Calculations on ordered Sc₀.₅Ga₀.₅N in P3m1 (-1% (0001) biaxial strain) with GGA-PBEsol yield a calculated band gap of 2.31 eV.
With RPBE, we obtain for Al in Fm-3m (+1% biaxial strain in the (110) plane) a calculated band gap of 0.00 eV. As measured, unstrained Al (Fm-3m) has a band gap of 0 eV (a metal, no gap).
Calculations on MgSe₃Zn₂ in I4̄m2 with HSE06@PBE yield a calculated band gap of 2.68 eV.
Calculations on cubic Br₆Rb₂Sn (2 GPa) with HSE06@PBE yield a calculated band gap of 1.91 eV.
With r²SCAN, we obtain for Ag₇Ca₂ in Cmcm a calculated band gap of 0.00 eV.
With HSE, we obtain for AlGeO₃ in P3̄1m a calculated band gap of 5.13 eV.
With GW (G0W0@PBE), we obtain for rutile GeO₂ in P4₂/mnm (12 GPa) a calculated band gap of 4.43 eV. Experiment gives GeO2 (rutile, P42/mnm) at ambient pressure an optical gap of 5.35 eV (direct-allowed transition).
With HSE06@PBE, we obtain for RbYS2 in R-3m a calculated band gap of 3.31 eV. In the lab, RbYS2 (R-3m) shows a band gap of 4.04 eV (doped, band edge in photoluminescence excitation).
Calculations on CHfMoP in P3m1 with GGA-PBEsol yield a calculated band gap of 0.00 eV.
With r²SCAN, we obtain for O₄UY in I4₁/amd a calculated band gap of 0.18 eV.
Calculations on AgBi₂ClS₃ in P2₁/m with HSE yield a calculated band gap of 1.45 eV.
Calculations on BeS in F-43m (on the lattice of BeSe) with HSE06@PBE yield a calculated band gap of 4.36 eV. In the lab, unstrained BeS (F-43m) shows a band gap of 5.5 eV.
Calculations on BaTl in Pm3̄m with HSE yield a calculated band gap of 0.00 eV.
Calculations on BrCl₇Cs₄Ge₂ in Cm with HSE yield a calculated band gap of 2.48 eV.
With GGA-PBEsol, we obtain for CN₄Sc₂Ti₃ in R3̄m a calculated band gap of 0.00 eV.
With LDA, we obtain for zinc-blende GaAs in F-43m (-1.2% uniaxial strain along [110]) a calculated band gap of 0.40 eV. As measured, unstrained GaAs (F-43m) has a band gap of 1.5 eV (0 K).
Calculations on UNiAs2 in P4/nmm with r²SCAN yield a calculated band gap of 0.00 eV.
With HSE06+D3, we obtain for GaH₂NTe₄ in P1 a calculated band gap of 0.89 eV.
Calculations on rocksalt SrTe with PBE0 yield a calculated band gap of 3.05 eV. Experimentally, SrTe (Fm-3m) has a smallest direct gap of 3.6 eV (optical spectroscopy).
With DD-r2SCANH with spin-orbit coupling, we obtain for delafossite AlCuO₂ in R3̄m a calculated band gap of 3.95 eV.
With HSE, we obtain for Bi₃Br₂O₄ in Cmmm a calculated band gap of 0.85 eV.
With GGA-PBEsol, we obtain for 3C-CSi in F4̄3m (+0.8% [110] uniaxial strain) a calculated band gap of 1.17 eV. In experiments on unstrained CSi (3C, F-43m), the band gap is 2.36 eV (approximate).
Calculations on Fe₂KO₄ in C2/m with r2SCAN+U yield a calculated band gap of 0.43 eV.
Calculations on In₂LiPd in Fm3̄m with LDA yield a calculated band gap of 0.00 eV.
Calculations on zincblende AsB (ε = +3.6% along [111], all other strain components zero) with PBE+D3 yield a calculated band gap of 1.17 eV. Experiment gives unstrained AsB (cubic (zinc blende), F-43m) a band gap of 1.82 eV (single crystal, 300 K, UV-visible absorption).
Calculations on ordered Na₀.₇₅Li₀.₂₅F in Pm3̄m with GGA-PBEsol yield a calculated band gap of 6.53 eV.
With r²SCAN, we obtain for Al₂LaO₆Y in P4/mmm (1.5 GPa) a calculated band gap of 3.70 eV.
With HSE, we obtain for As₄K₄Ra₂Sn in Cc a calculated band gap of 1.10 eV.
Calculations on CdF₂OPb in P3m1 with HSE yield a calculated band gap of 2.21 eV.
With r²SCAN, we obtain for Fe₂GeO₅ in I4₁/amd a calculated band gap of 0.84 eV.
Calculations on a two-dimensional (2D) nanosheet of ordered GeS₀.₅Se₀.₅ in Pmc2₁ (2-layer slab) with HSE06@PBE yield a calculated band gap of 1.68 eV. Measurements on bulk GeS0.5Se0.5 (alloy, Pnma) find a band gap of 1.28 eV (optical absorption).
With r²SCAN, we obtain for CaCl₂O₄ in Ccce a calculated band gap of 3.00 eV.